Computed values

formula & space group & case & theory & remark & result & experiment \\
\hline
RbCaBiF6 & P-6 & - & r2SCAN meta-GGA & - & mean atomic volume 14.5 A^3/atom & - \\
LiGaSnF6 & R3, No. 146 & - & r2SCAN meta-GGA & - & magnetic moment 0.00 μB per atom & - \\
B11 TiAu & P4/nmm & - & r2SCAN meta-GGA & - & basal-plane ρλ 11.29 10⁻¹⁶ Ω m²; ρλ product along [001] 27.02 10⁻¹⁶ Ω m² & - \\
Na5LuW4O16 & C2/m, No. 12 & temperature: 300 & PET-MAD, anharmonic (SCPH), on a structure that the potential relaxed and DFT didn't & - & static frequency of the softest supercell mode at 300 K from SCPH with an MLIP 26 cm⁻¹; static ω of the softest cell-doubling phonon (T = 300 K, SCPH, ML potential) 26 cm⁻¹; anharmonicity measure σ including zero-point motion at 300 K from SCPH with a machine-learned potential 0.22; F_vib(300 K, SCPH, MLIP) 28.0 meV per atom; onset temperature of phonon stability (SCPH, ML potential) 0.0 K; lattice anharmonicity σ at 300 K (SCPH with a machine-learned force field, zero-point effects omitted) 0.23 & - \\
AgSnTe2 & I41/amd, No. 141 & - & r2SCAN meta-GGA & - & crystal density 7.15 g/cm^3; energy above the lowest-energy combination of other phases 33 meV per atom; DOS(EF) 0.44 per eV per atom & - \\
CaPt4Si4 & I4/m, No. 87 & - & DFT (PBE) & - & formation enthalpy -0.66 eV per atom & - \\
LiBH4 & I-42m & - & HSE06 hybrid DFT & - & computed band-gap energy 8.27 eV & - \\
(011) MgNiSi surface & Pnma, No. 62 & spin polarization neglected & r2SCAN meta-GGA & - & surface energy 1.49 J/m2 & - \\
ScBiAl2O6 & P4/mmm, No. 123 & - & MACE-MPA-0 (machine-learned potential) & - & mean atomic volume 10.4 A^3/atom & - \\
Au & Fm-3m & - & DFT (PBEsol) & - & elastic tensor component C44 35.26 GPa; Poisson's ratio (Voigt–Reuss–Hill average) 0.435; longitudinal sound velocity vl (polycrystalline) 3.285 km/s; polycrystalline transverse sound velocity 1.111 km/s; elastic Debye temperature θD 146.4 K & C44 42 GPa (fcc), Poisson's ratio 0.42 (fcc, as drawn), longitudinal speed of sound 3.24 km/s (polycrystal, 295 K), transverse speed of sound 1.2 km/s (polycrystal, 295 K), Debye temperature 170 K (fcc) \\
Sc2Hf2N2S3 & R-3m, No. 166 & - & r2SCAN meta-GGA & - & crystal density 6.66 g/cm^3; energy above the lowest-energy combination of other phases 61 meV per atom; energy of cohesion 6.38 eV per atom; DOS(EF) 0.20 per eV per atom & - \\
half-Heusler HfIrSb & F-43m, No. 216 & temperature: 300 & r2SCAN meta-GGA & - & τ_4ph⁻¹/τ_tot⁻¹ for heat-carrying modes (r2SCAN-BTE, T = 300 K) 7 %; phonon MFP at 50% of cumulative κL at 300 K from the Boltzmann transport equation with r2SCAN 55.0 nm & - \\
ordered Sn0.5Ge1.5HfN4 & Pm, No. 6 & - & DFT (PBE) & - & computed band-gap energy 1.09 eV & - \\
Cr2SeS2 & P-1, No. 2 & - & r2SCANh & - & r2SCANh band gap 1.02 eV; difference between the direct and fundamental band gaps (r2SCANh) 0.00 eV & - \\
BaIn2Ga2 & I4/mmm, No. 139 & wavelength: 300, thickness: 10 & DFT (PBEsol) & - & smallest eigenvalue of the plasma frequency tensor 2.93 eV; reflectance (300 nm) 67 %; localized surface plasmon resonance quality factor −ε1/ε2 at 300 nm 1.15; CIE L* 84; CIELAB a* -2; b* color value (+ yellow, − blue) -2 & - \\
Hg3Ge3Si5O17 & P1, No. 1 & - & r2SCAN with independent particles and HSE06's gap, where absorption reaches 1 per μm & by direct transitions alone, 0.10 eV above the indirect gap & photon energy at α = 1 × 10⁴ cm⁻¹ 3.30 eV & - \\
PdRhF6 & R-3, No. 148 & - & r2SCAN meta-GGA & - & formation enthalpy -1.63 eV per atom & - \\
ordered Hf0.5Zr0.5S2 & C2/m, No. 12 & ultrathin sheet, 1-layer-thick film & DFT-LDA & - & energy of cleavage 0.30 J/m2 & - \\
FeSnF5 & I4 & - & r2SCAN meta-GGA & - & computed band-gap energy 1.35 eV & - \\
ThHfZr2N4 & R3m, No. 160 & - & r2SCAN+rVV10 & - & mean atomic volume 13.0 A^3/atom & - \\
fluorite-type CoSi2 & Fm-3m & - & DFT (PBEsol) & - & mean atomic volume 12.5 A^3/atom & volume 12.87 Å³/atom (diffraction) \\
ThGeSiN4 & I-4 & - & r2SCAN meta-GGA & - & formation enthalpy -1.02 eV per atom & - \\
Rb2BeSe2 & Ibam, No. 72 & - & r2SCAN+rVV10 & - & crystal density 3.89 g/cm^3; energy of cohesion 3.42 eV per atom & - \\
PbThTe & P4/nmm, No. 129 & - & DFT (PBEsol) & - & formation enthalpy -0.85 eV per atom & - \\
EuCuBeSi2 & I-4m2, No. 119 & - & DFT (PBE) & - & crystal density 5.85 g/cm^3; energy above the lowest-energy combination of other phases -12 meV per atom; energy of cohesion 4.09 eV per atom; DOS(EF) 0.52 per eV per atom & - \\
Zr2BTe & P63/mmc, No. 194 & - & r2SCAN+rVV10 & - & mean atomic volume 19.3 A^3/atom & - \\
indium(III) nitride (InN) & - & (10-10) facet, film thickness 6.1 Å & HSEsol & - & surface electron affinity (EA) 4.47 eV & InN (P63mc): surface electron affinity 5.8 eV (approximate) \\
Tl2ZnBr4 & P42/mcm, No. 132 & - & DD-r2SCANH with spin-orbit coupling & - & excess of the smallest direct bandgap over the fundamental bandgap at the DD-r2SCANH level 0.20 eV & - \\
AuInSe2 & R3m, No. 160 & ultrathin sheet, number of layers: 2 & PBE+D3(BJ) & - & energy of cleavage 0.38 J/m2 & - \\
Nb2PtC & P63/mmc, No. 194 & - & r2SCAN meta-GGA & - & formation enthalpy -0.61 eV per atom & - \\
TlCu(BF4)F2 & P21/m, No. 11 & - & r2SCAN meta-GGA & - & crystal density 4.97 g/cm^3; energy above the lowest-energy combination of other phases 44 meV per atom; energy of cohesion 4.39 eV per atom & - \\
thiogallate-type cadmium aluminum selenide & - & - & DFT (PBE) & - & crystal density 4.28 g/cm^3; energy above the lowest-energy combination of other phases -22 meV per atom; energy of cohesion 3.40 eV per atom & density 4.54 g/cm³ (tetragonal, chalcopyrite type, calculated from X-ray cell) \\